Simulation summary

r2SCAN with spin–orbit coupling gives positive charge carriers (holes) in γ′-GaSe a Seebeck coefficient at 600 K (doping 1e+18 per cm³) of 519 μV/K, a Seebeck coefficient at 600 K (doping 1e+19 per cm³) of 323 μV/K, a Seebeck coefficient at 600 K (doping 1e+20 per cm³) of 145 μV/K and a Seebeck coefficient at 600 K (doping 1e+21 per cm³) of 39 μV/K.
HSE06 predicts that Co$_{3}$CrO$_{8}$ (#9) has a calculated band gap of 1.66 eV.
When Au3In (Pmmn) at ambient pressure is measured, the volume is 17.98 Å³/atom (diffraction). rMS-RPBEl gives Au3In (Pmmn) (at 9 GPa) a volume of 17.1 Å³/atom.
r2SCAN+rVV10 and r2SCAN predicts that La5GaSe8 (I-4) has a strongest infrared line of 127 cm-1, a strongest infrared line's intensity of 1174 km/mol, a total infrared intensity of 4729 km/mol and a highest polar longitudinal frequency of 208 cm-1.
r2SCAN+U gives Ba$_{2}$CaCu$_{3}$O$_{6}$ (#123) a states at the Fermi level per eV per atom of its element (Ba 5d) of 0.056, a states at the Fermi level per eV per atom of its element (Ca 3d) of 0.007, a states at the Fermi level per eV per atom of its element (Cu 3d) of 0.45 and a states at the Fermi level per eV per atom of its element (O 2p) of 0.51.
r2SCAN predicts that Ho$_{2}$Pt (#62) (remark: 4f moments left out) has a magnetic moment of 0.00 μB/atom.
r2SCAN+rVV10 gives PtS$_{2}$O$_{6}$F$_{2}$ (#147) a hole mass (in the ab plane) of 2.7 m_e.
rigid-ion Morse (force field) predicts that θ-Al$_{2}$O$_{3}$ (#12) (-1% biaxial strain in the (001) plane) has an energy relative to the unstrained cell of 1.708 meV/atom and a mean in-plane stress, positive in tension of -3.050 GPa.
r2SCAN+U+rVV10 shifted to the HSE06 gap predicts that CoMoPoO6 (P21212) has a refractive index at long wavelengths of 2.28, an electronic permittivity of 5.19, a refractive index at 589 nm of 2.38, a birefringence at long wavelengths of 0.120, a birefringence at 589 nm of 0.141 and a Abbe number of 17.
r2SCAN predicts that the (100) Pd$_{2}$AsSe surface (#14) has a work function of 5.14 eV.
HSE06 predicts that hole-type charge carriers in M'-type terbium tantalate has a highest power factor over relaxation time (300 K) of 7.0 ×10¹⁰ W/(m K² s), a highest power factor over relaxation time (600 K) of 22 ×10¹⁰ W/(m K² s) and a highest power factor over relaxation time (900 K) of 36 ×10¹⁰ W/(m K² s).
RPA+ on r2SCAN's orbitals gives K interstitial migration in β-Ga$_{2}$O$_{3}$ (+1 charge state) (remark: this method missed its lab check) a migration barrier (along [0 1 0]) of 0.41 eV.